DFT results

Sr4PdZn3 (Pmm2) | r²SCAN | V/N: 30 Å3/atom
cesium copper silicide CsCuSi2 (#131) | PBEsol | V/N: 45 Å3/atom
lead praseodymium telluride PbPr3Te2 (#71) | r2SCAN+rVV10 | V/N: 33 Å3/atom
Y-Ir-Ag compound Y5Ir2Ag (#140) | r²SCAN | V/N: 25 Å3/atom
Nb-Ru-Cu compound Nb4Ru5Cu (#12) | r2SCAN+rVV10 | V/N: 15 Å3/atom
gold antimonide AuSb3 (#166) | r2SCAN+rVV10 | V/N: 26 Å3/atom; vs expt.: AuSb3 (Im-3m): volume = 28.09 Å³/atom (diffraction)
CsBiTe2 (R3m) | r²SCAN | V/N: 42 Å3/atom
Ta7B2C6 (#164) | r²SCAN | V/N: 11 Å3/atom